DFT results

r2SCAN+U+rVV10 run on VPO4·2H2O (P21/c) (remark: the magnetic order is undecided) finished: largest local moment = 1.55 μ_B, μ0M = 0.21 T
r2SCAN+U run on monoclinic Ba2 Ni1 O6 Po1 (#12) finished: largest local moment = 1.65 μ_B, μ0M = 0.00 T, energy of the lowest non-ferromagnetic order relative to the ferromagnetic state = -20 meV per magnetic atom
r2SCAN meta-GGA run on NaCo3S5 (Cmcm) finished: largest local moment = 0.68 μ_B, μ0M = 0.00 T, spin polarization ratio at the Fermi energy (absolute value) = 0.0 %, energy of the lowest non-ferromagnetic order relative to the ferromagnetic state = -12 meV per magnetic atom
r2SCAN meta-GGA run on Ag2MnGaTe4 (I-4) finished: largest local moment = 4.19 μ_B, μ0M = 0.19 T, spin polarization ratio at the Fermi energy (absolute value) = 100 %, energy of the lowest non-ferromagnetic order relative to the ferromagnetic state = 61 meV per magnetic atom
r2SCAN meta-GGA run on monoclinic Ga2 Gd3 Ir1 Ni3 (#12) (remark: the magnetic order is undecided) finished: largest local moment = 7.14 μ_B, μ0M = 1.65 T, spin polarization ratio at the Fermi energy (absolute value) = 4 %, energy of the lowest non-ferromagnetic order relative to the ferromagnetic state = 1 meV per magnetic atom
optB86b-vdW run on rhombohedral N1 Nd2 (#166) (remark: 4f moments left out) finished: largest local moment = 0.07 μ_B, μ0M = 0.11 T, spin polarization ratio at the Fermi energy (absolute value) = 17 %, energy of the lowest non-ferromagnetic order relative to the ferromagnetic state = 11 meV per magnetic atom
r2SCAN+U run on orthorhombic Ba2 In1 Mn1 O5 (#46) finished: largest local moment = 3.30 μ_B, μ0M = 0.00 T, energy of the lowest non-ferromagnetic order relative to the ferromagnetic state = -40.2 meV per magnetic atom
r2SCAN meta-GGA run on Ce3PaSc2 (I41/amd) finished: largest local moment = 0.76 μ_B, μ0M = 0.00 T, spin polarization ratio at the Fermi energy (absolute value) = 0.0 %, energy of the lowest non-ferromagnetic order relative to the ferromagnetic state = -4 meV per magnetic atom
r2SCAN meta-GGA run on ZrMnAs2 (I-42d) finished: largest local moment = 4.14 μ_B, μ0M = 0.00 T, energy of the lowest non-ferromagnetic order relative to the ferromagnetic state = -74 meV per magnetic atom
r2SCAN meta-GGA run on monoclinic O7 Si2 Ti2 (#12) finished: largest local moment = 0.71 μ_B, μ0M = 0.00 T
r2SCAN meta-GGA run on orthorhombic Fe4 Ga6 Gd1 V2 (#71) finished: largest local moment = 7.15 μ_B, μ0M = 0.15 T, spin polarization ratio at the Fermi energy (absolute value) = 2 %
r2SCAN+U run on monoclinic Mg1 Mn1 O2 (#12) finished: largest local moment = 4.21 μ_B, μ0M = 0.00 T, energy of the lowest non-ferromagnetic order relative to the ferromagnetic state = -54 meV per magnetic atom
HSE06 hybrid DFT run on tetragonal Ag1 As2 Li1 Mn2 (#129) finished: largest local moment = 4.27 μ_B, μ0M = 0.00 T, energy of the lowest non-ferromagnetic order relative to the ferromagnetic state = -304 meV per magnetic atom
r2SCAN meta-GGA run on EuAuP (P63/mmc) finished: largest local moment = 6.84 μ_B, μ0M = 1.24 T, spin polarization ratio at the Fermi energy (absolute value) = 88 %, energy of the lowest non-ferromagnetic order relative to the ferromagnetic state = 21 meV per magnetic atom
r2SCAN+rVV10 run on Li2Y4NiO8 (C2/m) (remark: the magnetic order is undecided) finished: largest local moment = 1.65 μ_B, μ0M = 0.13 T, energy of the lowest non-ferromagnetic order relative to the ferromagnetic state = 0.0 meV per magnetic atom
r2SCAN meta-GGA run on orthorhombic As1 Mn1 Ru1 (#62) finished: largest local moment = 3.96 μ_B, μ0M = 0.00 T, spin polarization ratio at the Fermi energy (absolute value) = 0.0 %, energy of the lowest non-ferromagnetic order relative to the ferromagnetic state = -19 meV per magnetic atom; vs expt.: As1 Mn1 Ru1 (P-62m): saturation moment per atom = 1.32 μB (powder, saturation magnetization)
r2SCAN+rVV10 run on LiMnGeF7 (C2) finished: largest local moment = 4.20 μ_B, μ0M = 0.00 T, energy of the lowest non-ferromagnetic order relative to the ferromagnetic state = -14.3 meV per magnetic atom
r2SCAN+rVV10 run on monoclinic Br4 Nb1 O2 V1 (#5) finished: largest local moment = 0.67 μ_B, μ0M = 0.00 T
r2SCAN meta-GGA run on Mn2RuO4 (P41) finished: largest local moment = 3.80 μ_B, μ0M = 0.00 T, energy of the lowest non-ferromagnetic order relative to the ferromagnetic state = -29 meV per magnetic atom
r2SCAN+U run on monoclinic Ni4 O8 Zn1 (#12) (remark: the magnetic order is undecided) finished: largest local moment = 1.57 μ_B, μ0M = 0.17 T, spin polarization ratio at the Fermi energy (absolute value) = 100 %, energy of the lowest non-ferromagnetic order relative to the ferromagnetic state = 9.1 meV per magnetic atom
r2SCAN+U run on orthorhombic manganese(II,III) oxide (#55) finished: largest local moment = 4.13 μ_B, μ0M = 0.00 T, energy of the lowest non-ferromagnetic order relative to the ferromagnetic state = -27.5 meV per magnetic atom; vs expt.: Mn3O4 (I41/amd): ordered moment = 4.2 μB (give or take 0.1, for Mn²⁺ on the tetrahedral site, the largest, at 10 K, by neutron diffraction, on a powder of the natural mineral); Mn3O4 (body-centred tetragonal, I41/amd): saturation magnetisation = 0.274 T (0 K)
r2SCAN+rVV10 run on Ca3Mn6NiAs6 (P1) finished: largest local moment = 3.98 μ_B, μ0M = 0.00 T, energy of the lowest non-ferromagnetic order relative to the ferromagnetic state = -191 meV per magnetic atom
r2SCAN meta-GGA run on monoclinic Mn1 N2 Os1 (#7) finished: largest local moment = 2.94 μ_B, μ0M = 0.00 T, spin polarization ratio at the Fermi energy (absolute value) = 0.0 %, energy of the lowest non-ferromagnetic order relative to the ferromagnetic state = -11 meV per magnetic atom
r2SCAN meta-GGA run on tetragonal Fe3 Ir1 (#123) finished: largest local moment = 3.08 μ_B, μ0M = 2.18 T, spin polarization ratio at the Fermi energy (absolute value) = 12 %, energy of the lowest non-ferromagnetic order relative to the ferromagnetic state = 128.5 meV per magnetic atom